- BaAgAs (space group P63/mmc, #194): r2SCAN+rVV10 mean coefficient of linear thermal expansion at 100 K 12.0 10⁻⁶/K, mean coefficient of linear thermal expansion at 200 K 14.0 10⁻⁶/K, mean coefficient of linear thermal expansion at 300 K 14.4 10⁻⁶/K, mean coefficient of linear thermal expansion at 400 K 14.6 10⁻⁶/K, mean coefficient of linear thermal expansion at 500 K 14.6 10⁻⁶/K, mean coefficient of linear thermal expansion at 700 K 14.7 10⁻⁶/K
- Sr2BiV3O11 (space group P-1, #2), O vacancy defect, Wyckoff position 2i (0.47, 0.66, 0.41), at the chemical potential limit that most favours the defect: r2SCAN with HSE06 band edges (remark: further charges may be stable) defect formation enthalpy with the Fermi energy at midgap -0.41 eV
- Si31.3Ca10.4O28.5N29.7 glass: r2SCAN+rVV10 (remark: a learned potential made the glass) mass density ρm 2.80 g/cm³
- Mg2PtGa3 (space group Cmcm, #63): DFT (r2SCAN) magnetic moment 0.00 μB per atom
- minrecordite CaZn(CO3)2, Ca-on-Zn antisite defect, under the most favorable growth conditions for the defect: r2SCAN with HSE06 band edges (remark: further charges may be stable) E_form at the VBM (q = 0) 0.42 eV
- TeSe (space group P1): r2SCAN+rVV10 and r2SCAN longitudinal e_max 1.56 C/m², longitudinal d_max 90.5 pC/N, maximum shear piezoelectric coefficient d 160 pC/N, magnitude of dh 26.8 pC/N, largest longitudinal open-circuit electric field per unit uniaxial stress 249 mV m/N, largest squared electromechanical coupling coefficient for thickness vibration 28.9 %
- Sn4SbTe2Se (space group P2/m, #10): r2SCAN+rVV10 centroid of the occupied Se 4p PDOS (EF = 0) -3.27 eV
- α-GaAsO4: hybrid DFT (HSE06) volume per atom 14.3 Å^3/atom [experimental value: volume 13.63 Å³/atom (293 K, diffraction)]
- Sc3Ga4Ge2 (space group P-62m, #189): DFT (r2SCAN) ΔEf -0.55 eV per atom
- Gd2Mn3Sb4S12 (space group P-1, #2): r2SCAN shifted to the HSE06 gap index of refraction at 589 nm for light polarized 15° from the c-axis 3.44, refractive index at 589 nm in a direction 48° from the a axis 3.60, n (λ = 589 nm, E at 40° to b) 3.79
- Ba3GaSb3 (space group Pnma, #62): r2SCAN+rVV10 avg. Bader charge (Ba) 1.32 e, avg. Bader charge (Ga) 0.15 e, avg. Bader charge (Sb) -1.37 e
- AlN, C substituting for N next to Y substituting for Al: PBE0 association energy (energy cost of separating the pair) for (C(N)-Y(Al))••• formed from C(N)••• + Y(Al)× 1.44 eV, association energy (energy cost of separating the pair) for (C(N)-Y(Al))× formed from C(N)× + Y(Al)× 0.63 eV, association energy (energy cost of separating the pair) for (C(N)-Y(Al))′ formed from C(N)′ + Y(Al)× -0.17 eV
- Cr6Pt (space group C2/m, #12): DFT (r2SCAN) volume per atom 13.5 Å^3/atom
- V4O7F5 (space group P1, #1): r2SCAN+U shifted to the HSE06 gap computed absorption onset relative to the band gap 0.05 eV, direct absorption onset at α = 10 μm⁻¹ 3.66 eV, linear absorption coefficient (direct transitions, 589 nm) 0.00 per μm, limiting efficiency of a 0.5-micrometre-thick solar cell based on the direct absorption spectrum 10.4 %
- Tl2O(0001) (R-3m) grown on Ca3WO6(001) (P21/c): r2SCAN+rVV10 W_sep 0.48 J/m^2, shortest nearest-neighbor distance across the interface 2.42 Å, dipole potential step across the interface 0.94 eV
- Cu2HgSnSe2S2 (space group C2, #5): r2SCAN + SOC (remark: The undoped crystal's own electrons and holes change the coefficient by 10 μV/K or more up to 10¹⁹ per cm³ at 300 K, up to 10²⁰ at 600 K and up to 10²⁰ at 900 K, and the second set's often at heavier doping and lower temperature too. Those values, of which some even have their sign reversed, hang on the gap, and on giving electrons and holes the same relaxation time. r2SCAN can close a real gap. HSE06 gives these bands a gap of 0.49 eV) undoped electrical conductivity over relaxation time along the best-conducting direction at 300 K 0.95 ×10¹⁸ per Ω m s, undoped electrical conductivity over relaxation time along the best-conducting direction at 600 K 2.5 ×10¹⁸ per Ω m s, undoped electrical conductivity over relaxation time along the best-conducting direction at 900 K 4.5 ×10¹⁸ per Ω m s, undoped conductivity-to-relaxation-time ratio in the second most conductive principal direction at 300 K 0.74 ×10¹⁸ per Ω m s, undoped conductivity-to-relaxation-time ratio in the second most conductive principal direction at 600 K 2.1 ×10¹⁸ per Ω m s, undoped conductivity-to-relaxation-time ratio in the second most conductive principal direction at 900 K 4.1 ×10¹⁸ per Ω m s